DFT results

We ran r2SCAN+rVV10 on AgMoS$_4$V [Pmma] and found that its volume is 19 A^3/atom.
When N vacancy in Zr2ON2 [P1] (site 1a at 0.49 0.8 0.52) is calculated with r2SCAN with HSE06 band edges (remark: further charges may be stable), the emission linewidth at room temperature for hole capture by the +2 charge state is 0.50 eV.
We ran r2SCAN+rVV10 on LuP3O9 [Cc] and found that its density is 3.78 g/cm³, its decomposition energy ΔE$_d$ (compound minus competing phases) is 13 meV atom⁻¹ and its cohesive energy is 5.85 eV atom⁻¹.
When KGdP$_2$O$_7$·2H$_2$O [P2$_1$/c] is calculated with DFT-r2SCAN, the valence band edge splitting ΔE$_v$ between spin channels is 0.04 eV and the opposite-spin conduction band edge above the CBM is 0.61 eV.
When Ag$_3$AlBa$_2$Ge$_4$ [P-4m2] is calculated with DFT-r2SCAN, the electronic DOS at the Fermi energy is 0.37 per eV per atom.
We ran r2SCAN+U on Rb2NaMoF6 [Fm-3m] and found that its electron density-of-states effective mass is 0.32 m_e, its effective density of states in the conduction band at room temperature is 4.5e+18 cm^-3, its CB1–CB2 separation within the CBM spin channel is 0.86 eV, its energy of the opposite-spin conduction band minimum above the CBM is 0.25 eV, its hole effective mass is 12 m_e and its hole DOS mass m$_{dh}$ is 19 m_e.
We ran r2SCAN+rVV10 with HSE06 band edges on a film of pentatitanium trisilicide (0001) (P6$_3$/mcm) on silver thiophosphate (010) (Pmn2$_1$) (remark: this method failed a lab check: a barrier's change between two metals on one substrate) and found that its E$_c$ − E$_F$ at the interface is 0.99 eV and its E$_F$ − E$_v$ at the interface is 1.30 eV.
When B$_6$C$_3$Hf$_7$ [Cmmm] is calculated with DFT-r2SCAN, the resistivity × MFP, worst axis is 93.8 ×10⁻¹⁶ Ω m².
When antimony-site carbon in wurtzite gallium antimonide [P6$_3$mc] is calculated with DFT-HSE06, the ε(1−/0) − E$_v$ is 0.02 eV and the E$_c$ − ε(1−/0) is 0.72 eV.
When betaII-lithium zinc silicate is calculated with DFT-r2SCAN, the powder SHG coefficient is 0.32 pm/V, the maximum second-order NLO coefficient d for co-polarized fundamental and SH waves is 0.72 pm/V and the Miller δ is 0.049 pm/V.
We ran DFT-HSE06 on the phosphorus–phosphorus complex (P$_{Si}$–P$_{Si}$) in zircon (ZrSiO$_4$) and found that its ε(0/2+) − E$_v$ is 5.36 eV, its E$_c$ − ε(0/2+) is 1.09 eV, its ε(2−/0) − E$_v$ is 5.82 eV and its E$_c$ − ε(2−/0) is 0.64 eV.
When a sulfur vacancy defect in sulvanite copper niobium sulfide is calculated with r2SCAN with HSE06 band edges (remark: further charges may be stable), the number of singly occupied orbitals in the +1 charge state is 1, the number of singly occupied orbitals in the 0 charge state is 0.00 and the number of singly occupied orbitals in the -1 charge state is 1.
We ran PET-MAD-S 1.6 (machine-learned potential) on C$_2$HfZr [P4/mmm] and found that its volume is 13 A^3/atom.
We ran r2SCAN+rVV10 on Cl$_4$NaYb [P2/c] and found that its E above hull is 0.0 meV atom⁻¹, its cohesive energy is 3.76 eV atom⁻¹, its density is 3.59 g/cm³ and its E$_{form}$ (SOC) is -2.337 eV atom⁻¹.
We ran DFT-r2SCAN on Ir$_2$Si$_2$U(112) [I4/mmm] and found that its surface energy per unit area is 2.0 J/m2.
When Zn3V4(PO4)6 [P-1] is calculated with r2SCAN+U, the volume is 11 A^3/atom. As measured, it has a volume of 10.95 Å³/atom (diffraction).